HSE06 gives Pt4Ti3 (I4/mmm, no. 139) a theoretical band gap E_g of 0.00 eV. HSE06 predicts that SnAsS3 (C2/m) has a theoretical band gap E_g of 1.77 eV. SCAN gives GaInSc2LuN5 (Imm2, no. 44) a theoretical band gap E_g of 1.55 eV. HSE06 predicts that Cs2RbFe(CN)6 (P21/c) has a theoretical band gap E_g of 3.12 eV. r²SCAN gives GaZn15GdGe15As24P8 (P1, no. 1) a theoretical band gap E_g of 0.79 eV. r²SCAN predicts that AlGaS3 (Cc, no. 9) has a theoretical band gap E_g of 2.77 eV. HSE06 gives Ti2I2BrCl (Pmn21, no. 31) a theoretical band gap E_g of 2.58 eV. HSE06 gives PaSbS4 (C2/m, no. 12) a theoretical band gap E_g of 1.85 eV. MGGAC predicts that NiK3O2 (P42/mnm, no. 136) has a theoretical band gap E_g of 0.00 eV. r²SCAN+rVV10 predicts that Cd5Te4Se (P3m1, no. 156) has a theoretical band gap E_g of 0.77 eV. As measured, Cd5Te4Se (alloy, F-43m) has a band gap of 1.43 eV (photoluminescence). HSE06 predicts that NdSrH5 (I41md, no. 109) (remark: 4f levels left out) has a theoretical band gap E_g of 1.54 eV. LAK gives Al3NPAs (Imm2, no. 44) (-0.5% uniaxial deformation along [010]) a theoretical band gap E_g of 1.02 eV. TASK predicts that AlSiCN (P3m1, no. 156) has a theoretical band gap E_g of 4.46 eV. HSE06 gives OsNa2Cl6 (R-3, no. 148) a theoretical band gap E_g of 1.59 eV. HSE06 gives In2UBr2Cl4 (C2/m) a theoretical band gap E_g of 3.02 eV. optB88-vdW predicts that Cu3TiS4 (P-43m, no. 215) has a theoretical band gap E_g of 0.00 eV. r²SCAN+rVV10 predicts that C3H8N4O2 (P21/c, no. 14) has a theoretical band gap E_g of 3.46 eV. HSE06 gives SnMnZnO4 (Imma, no. 74) a theoretical band gap E_g of 1.11 eV. HSE06 predicts that C5H10N10O2 (P-1) has a theoretical band gap E_g of 4.58 eV. r²SCAN gives USeF (P-6m2, no. 187) a theoretical band gap E_g of 0.00 eV. HSE06 predicts that WCs2Se4 (Pnma, no. 62) has a theoretical band gap E_g of 2.26 eV. HSE06 predicts that BaB2O4 (Pbcn, no. 60) has a theoretical band gap E_g of 6.46 eV. When BaB2O4 (R3c) is measured, the optical gap is 6.43 eV. HSE06 gives NiLa2Si (R3m, no. 160) (same cell size and shape as La2NiGa) (remark: doubtful: it relaxed to a cell whose proportions differ from the given one's by over 8%) a theoretical band gap E_g of 0.00 eV. HSE06 predicts that NiTi3Sn2P6O24 (R3, no. 146) has a theoretical band gap E_g of 3.93 eV. r²SCAN+rVV10 predicts that Hf2Te3 (P21/m, no. 11) has a theoretical band gap E_g of 0.00 eV. LAK gives Cu3Zn3Au2 (Pmmm, no. 47) (superlattice, 1/1 stacking) a theoretical band gap E_g of 0.00 eV. r²SCAN predicts that Zn3Mg3Ca (P63/m, no. 176) has a theoretical band gap E_g of 0.00 eV. r²SCAN+rVV10 predicts that K2NaPaBr8 (P2/m) has a theoretical band gap E_g of 1.06 eV. r²SCAN predicts that SrTl2Se2 (P-3m1, no. 164) has a theoretical band gap E_g of 1.50 eV. HSE06 predicts that AlIn3AsP3 (Pmm2, no. 25) has a theoretical band gap E_g of 1.68 eV. HISS predicts that Al2Cd2ZnSe6 (P1, no. 1) has a theoretical band gap E_g of 2.92 eV. r²SCAN predicts that Np2CaK3O9 (P-3m1, no. 164) has a theoretical band gap E_g of 0.00 eV.